Benchmark for β-UO3 (P21)

Band gap
- calculated, DFT-PBE: 1.51 eV
- calculated, PBE0: 4.14 eV
- calculated, DFT-HSE06: 3.36 eV
- calculated, AM05: 1.51 eV
- calculated, DFT-PBEsol: 1.50 eV
- calculated, r2SCAN+D3: 1.72 eV
- calculated, revPBE+D3: 1.45 eV
- calculated, DFT-r2SCAN: 1.72 eV
- calculated, rVV10: 1.41 eV
- calculated, r2SCAN+D4: 1.72 eV
- calculated, MS2: 1.62 eV
- calculated, revTPSS: 1.52 eV
- calculated, B3LYP: 3.54 eV
- calculated, rev-vdW-DF2: 1.43 eV
- experiment: 2.17 eV (experimental value quoted from Idriss)

Formation energy
- calculated, B3LYP: -3.421 eV/atom
- calculated, r2SCAN, corrected for spin-orbit coupling: -3.201 eV/atom
- calculated, vdW-DF-cx: -2.973 eV/atom
- calculated, DFT-r2SCAN: -3.186 eV/atom
- calculated, DFT-HSE06: -3.211 eV/atom
- calculated, rev-vdW-DF2: -3.051 eV/atom
- calculated, PBE0: -3.25 eV/atom
- calculated, DFT-PBE: -2.972 eV/atom
- calculated, HSEsol: -3.222 eV/atom
- calculated, optB88-vdW: -3.177 eV/atom
- calculated, DFT-PBEsol: -2.96 eV/atom
- calculated, revPBE+D3: -2.795 eV/atom
- calculated, HSE06, corrected for spin-orbit coupling: -3.246 eV/atom
- calculated, revTPSS: -2.859 eV/atom
- experiment: -1220 kJ/mol, or -3.161 eV/atom (formation enthalpy, β)
- experiment: -292.6 kcal/mol, or -3.172 eV/atom (formation enthalpy, β, 298 K, solution calorimetry)